Q: What does DFT (r2SCAN) give for WCrMnAl [F-43m]?
A: The nearest neighbours (Cr–Al) is 2.57 Å and the nearest neighbours (W–Mn) is 2.57 Å.

Q: What does hybrid DFT (HSE06) give for CsTlMn<sub>2</sub>Cl<sub>6</sub> [C2/c]?
A: The sizes of the largest moments within atomic spheres (Mn) is 4.32 μB.

Q: What does MS0 give for TaW<sub>4</sub>MoN<sub>6</sub> [P-6m2]?
A: The density of states within about 0.4 eV of the Fermi level is 0.468 states/eV per atom.

Q: What does r2SCAN+rVV10 give for Rb<sub>2</sub>PbHgCl<sub>6</sub> [R-3]?
A: The electron density of states mass is 0.85 m_e, the effective density of conduction states at 300 K is 2e+19 per cm³, the distance to the next conduction band is 2.57 eV, the hole mass is 0.66 m_e, the hole density of states mass is 1.8 m_e and the effective density of valence states at 300 K is 6.3e+19 per cm³.

Q: What does r2SCAN+rVV10 give for La<sub>4</sub>CuAu<sub>2</sub>Sb<sub>8</sub> [I-42m]?
A: The quadrupole coupling size (Cu) is 4.23 MHz and the highest NQR line (Cu) is 2.11 MHz.

Measurements on unstrained SrCd2As2 (P-3m1) find a = 4.46, c = 7.42 Å.
Q: What does DFT (r2SCAN) give for SrCd<sub>2</sub>As<sub>2</sub> [P-3m1] (+0.8% uniaxial strain along [0001])?
A: The lattice constant a is 4.473 Å, the lattice constant c is 7.511 Å, the density is 5.899 g/cm³, the mean distance to the nearest neighbour is 2.822 Å, the shortest distance from Sr to its first shell of neighbours is 3.200 Å and the longest distance from Sr to its first shell of neighbours is 3.200 Å.

Task: estimate the r2SCAN+rVV10 result for a (010) slab of CuHgTeI [Pmma].
Answer: surface energy 0.29 J/m²

Q: What does HSE06+D3(BJ) give for BiSeCl [P6<sub>3</sub>mc]?
A: The formation energy is -0.71 eV per atom.

Task: estimate the r2SCAN with HSE06 band edges result for Co on Mg's site in double perovskite Ba2MgWO6 [Fm-3m] (remark: further charges may be stable).
Answer: zero phonon line (electron capture at charge +1) 2.50 eV, relaxation energy (electron capture at charge +1) 0.90 eV, mean phonon energy (electron capture at charge +1) 67 meV, lower bound on the Huang Rhys factor (electron capture at charge +1) 13.4 and emission peak if radiative (electron capture at charge +1) 1.60 eV

Q: What does HSE06 + SOC give for hole-type charge carriers in CaO<sub>2</sub> [C2/c]?
A: The Seebeck coefficient at 600 K (doping 1e+18 per cm³) is 814 μV/K, the Seebeck coefficient at 600 K (doping 1e+19 per cm³) is 616 μV/K, the Seebeck coefficient at 600 K (doping 1e+20 per cm³) is 418 μV/K and the Seebeck coefficient at 600 K (doping 1e+21 per cm³) is 224 μV/K.

Task: estimate the r2SCAN with HSE06 band edges result for the point defect V<sub>Si</sub> in Cu<sub>2</sub>CdSiSe<sub>4</sub> [Pmn2<sub>1</sub>] (in the growth that favours it most) (remark: further charges may be stable).
Answer: formation energy with Fermi level at valence band top (charge +2) 2.48 eV, formation energy with Fermi level at valence band top (charge +1) 2.75 eV, formation energy with Fermi level at valence band top (charge -3) 5.93 eV and formation energy with Fermi level at valence band top (charge -4) 8.00 eV

Q: What does PBEsol+DMFT give for PtNi<sub>7</sub> [P-6m2] (-2.4% biaxial strain in the (0001) plane)?
A: The calculated band gap is 0.00 eV.

Q: What does HSE06+D3 give for a two-dimensional (2D) nanosheet of ordered ZrS<sub>1.75</sub>Se<sub>0.25</sub> [Cm] (3 layers)?
A: The cleavage energy is 0.24 J/m².

Task: estimate the hybrid DFT (HSE06) result for Ba<sub>6</sub>RhS<sub>2</sub>I<sub>3</sub> [C2/m].
Answer: sizes of the largest moments within atomic spheres (Rh) 0.15 μB

Task: estimate the DFT (r2SCAN) result for a (11-23) slab of MnFeGa [P6<sub>3</sub>/mmc].
Answer: surface energy 1.68 J/m²

Task: estimate the r2SCAN+rVV10 result for TlTcHBr<sub>6</sub> [P1].
Answer: energy above hull 52 meV/atom, cohesive energy 2.82 eV/atom, density 4.87 g/cm³ and formation energy with spin-orbit coupling -0.549 eV/atom

Task: estimate the DFT (r2SCAN) result for AgCu2TeSe [P21/m].
Answer: electrons per atom (filled shells, Ag 4d) 9.8, band centre from the Fermi level (filled shells, Ag 4d) -4.47 eV, electrons per atom (filled shells, Cu 3d) 9.7, band centre from the Fermi level (filled shells, Cu 3d) -2.70 eV, electrons per atom (filled shells, Te 5s) 1.9 and band centre from the Fermi level (filled shells, Te 5s) -11.74 eV

Task: estimate the DFT (r2SCAN) result for LaVSi [P4/nmm].
Answer: elastic constant (C11) 99.9 GPa, elastic constant (C12) 73.3 GPa, elastic constant (C13) 34.6 GPa, elastic constant (C33) 52.9 GPa, elastic constant (C44) 37.2 GPa and elastic constant (C66) 59.3 GPa

Q: What does HSE06 + SOC give for hole-type charge carriers in chalcopyrite CdSnAs<sub>2</sub>?
A: The highest power factor over relaxation time (with a coefficient of at least 100 microvolt per K, 300 K) is 5.1 ×10¹⁰ W/(m K² s) and the highest power factor over relaxation time (with a coefficient of at least 100 microvolt per K, 600 K) is 24 ×10¹⁰ W/(m K² s).

Task: estimate the DFT (r2SCAN) result for CsOH·2H<sub>2</sub>O [Pca2<sub>1</sub>].
Answer: bulk over shear modulus 2.80, longitudinal sound speed 3.25 km/s, transverse sound speed 1.60 km/s, mean sound speed 1.79 km/s, Debye temperature 239 K and minimum lattice thermal conductivity 0.72 W/(m K)

Task: estimate the r2SCAN+U result for Ba<sub>2</sub>CuMgMn<sub>2</sub>F<sub>14</sub> [P-1].
Answer: magnetic moment 0.35 μB per atom

Task: estimate the hybrid DFT (HSE06) result for CsCoAsCl<sub>6</sub> [C2].
Answer: calculated band gap 3.73 eV

Q: What does r2SCAN+rVV10 give for Rb<sub>2</sub>Y<sub>2</sub>SeS<sub>3</sub> [P3m1]?
A: The field gradient Vzz (Se) is 1.14 ×10²¹ V/m² and the field gradient's asymmetry (Se) is 0.00.

Q: What does DFT (r2SCAN) give for Sr<sub>3</sub>CaNp<sub>2</sub>N<sub>6</sub> [C2/m]?
A: The electron density of states mass is 0.83 m_e, the effective density of conduction states at 300 K is 1.9e+19 per cm³, the distance to the next conduction band of its spin is 0.21 eV, the hole mass is 15 m_e, the hole density of states mass is 8.6 m_e and the effective density of valence states at 300 K is 6.3e+20 per cm³.